First-principles data

With HSE06, we obtain for a neutral Te vacancy in PdTe (R3m) (30-atom cell) an electronic DOS in a window of about ±0.4 eV centered on the Fermi energy of 0.351 states/eV per atom.

With r²SCAN+rVV10 with HSE06 band edges, we obtain for cubic Co(110) on top of cubic Mg2GeO4(110) (remark: this method failed a lab check: a barrier's change between two metals on one substrate) a φBn of 1.79 eV and a φBp of 3.45 eV.

Calculations on Bi2MgSr2 (Cmc21) with PBEsol (remark: without LO-TO splitting) yield a highest-frequency Γ mode without LO–TO splitting of 233 cm⁻¹.

With r²SCAN and HSE06, we obtain for Sr2GdSbO6 (P21/c) a static k value of 17. When Sr2GdSbO6 (tetragonal) is measured, the static permittivity is 10.9 (at 1 MHz).

Calculations on RhSi on Si(111), with segregated Ga with r²SCAN with HSE06 band edges (remark: this method failed its lab check) yield a φBn of 0.68 eV and a φBp of 0.44 eV.

With r²SCAN, we obtain for Fe4MnSiB2 (I4/mcm) a g(EF) of 0.49 per eV per atom.

With r²SCAN+rVV10, we obtain for CdCs4Cl6 (R-3c) a main component Vzz of the EFG tensor at Cd of -0.027 ×10²¹ V/m², a η of the EFG at Cd of 0.00, a main component Vzz of the EFG tensor at Cl of 6.64 ×10²¹ V/m², a η of the EFG at Cl of 0.14, a magnitude of the Cl quadrupole coupling constant of 13.1 MHz and a highest-frequency Cl NQR line of 6.58 MHz.

With r²SCAN+U, we obtain for NpNiBiO6 (P-31c) a splitting between the top valence band and the next same-spin band of 0.17 eV.

Calculations on Ir9VNb2 (P4/mmm) with r²SCAN yield a R(450 nm) of 64 %, a R(550 nm) of 64 %, a R(633 nm) of 64 % and a R(650 nm) of 64 %.

Calculations on Li2Te (P63/mmc) with HSE06+D3 yield a mean atomic volume of 21 Å^3/atom. When Li2Te (Fm-3m) is measured, the volume is 22.93 Å³/atom (diffraction).

With r²SCAN, we obtain for Sr2BaO3 (P-3m1) a mass-specific heat capacity at 300 K of 0.388 J/g·K.

With r²SCAN+rVV10, we obtain for Pnma LaYO3(100) on P21/c Pb2O3(10-1) a W_sep of 2.00 J m-2, a minimum distance across the interface d_min of 2.14 Å and an interfacial dipole of -0.48 eV.